At the HSE level, the (130) surface of AgSnO(PO4) [C2/c] (ending in 2 O over 2 O and O, from the bulk band edges) shows a surface electron affinity of 4.27 eV.
At the r²SCAN level, NbNi intermetallic [P4/mmm, No. 123] shows a formation energy of -0.13 eV per atom. In the lab, NbNi (phase not stated) shows a formation enthalpy of -45.2 kJ/mol.
At the a dielectric-dependent hybrid with spin–orbit coupling level, Ba0.5Ca0.5Sn0.25Ti0.75O3/La0.5Y0.5ScO3 on SrTiO3(001) shows a hole barrier from the first layer into the second of -0.097 eV, a computed first layer's gap of 3.737 eV and a computed second layer's gap of 6.366 eV.
According to r²SCAN, ZnAu$_2$AgMg$_2$Sc$_2$ [P$\bar{4}$m2, No. 115] has a quadrupole coupling size (Mg) of 0.726 MHz and a highest NQR line (Mg) of 0.200 MHz.
According to r²SCAN, FrHS$_2$O$_7$ [P$\bar{1}$, No. 2] has a formation energy of -1.51 eV per atom.
According to LDA, the (110) surface plane of Ti$_2$CrRh intermetallic [P4/mmm, No. 123] (8.5 Å thick film) (remark: doubtful) has a surface energy of 2.81 J/m².
At the HSE level, the (110) surface plane of Ca$_2$ZnGa$_6$ intermetallic [C2/m, No. 12] (15.1 Å thick film) shows a computed band gap of 0.00 eV.
According to r²SCAN, Sc2AlF9 [P-3m1] has a highest polar longitudinal frequency of 729 cm-1.
According to r2SCAN+rVV10, C$_{13}$H$_{15}$Cl$_4$NO$_4$ [P2$_1$, No. 4] has a hole mass (along [10−1]) of 19 m_e and a hole mass (at 28° from [101]) of 39 m_e.
According to r²SCAN, Ba$_2$Mg$_3$Zn intermetallic [R$\bar{3}$m, No. 166] has a volume of 31.7 Å³ per atom.
According to HSE, Rb2ZnO2 [Ibam] has a computed band gap of 3.57 eV.
According to r²SCAN, Mn$_2$Pt$_4$Cu$_3$ intermetallic [C2/m, No. 12] has a mean Bader basin volume (Mn) of 10.0 Å³, a mean Bader basin volume (Pt) of 17.9 Å³ and a mean Bader basin volume (Cu) of 11.0 Å³.
According to r2SCAN+rVV10, orthorhombic strontium zinc oxide (001) covered by fcc platinum(111) (remark: this method failed a lab check: work of separation) has a work of separation of 1.77 J/m².
According to r²SCAN, β-Li2TiO3 [C2/c] has a lattice thermal conductivity along a at 300 K by the Boltzmann equation in r2SCAN of 3.10 W/(m K), a lattice thermal conductivity along b at 300 K by the Boltzmann equation in r2SCAN of 3.53 W/(m K), a lattice thermal conductivity along c at 300 K by the Boltzmann equation in r2SCAN of 2.36 W/(m K), a free path beyond which half of the heat is carried at 300 K by the Boltzmann equation in r2SCAN of 7.7 nm, a mean lattice thermal conductivity with one isotope of each element at 300 K by the Boltzmann equation in r2SCAN of 3.02 W/(m K) and a share of the heat-carrying phonons' scattering that is by four-phonon collisions at 300 K by the Boltzmann equation in r2SCAN of 22.8 %. Experiment gives it a thermal conductivity of 3 W/(m K) (polycrystal, 300 K, laser flash diffusivity and heat capacity).
According to r2SCANh, V$_{O}^{0}$ in cobalt blue (CoAl$_2$O$_4$) has a change of the net moment by a vacancy of 0.00 μB.
At the r2SCAN+DMFT at 600 K with a fixed double counting, paramagnetic, with an assumed rate for phonons level, TbMoFe$_{11}$ intermetallic [Imm2, No. 44] shows a resistivity at 600 K by DMFT of 89 μΩ cm.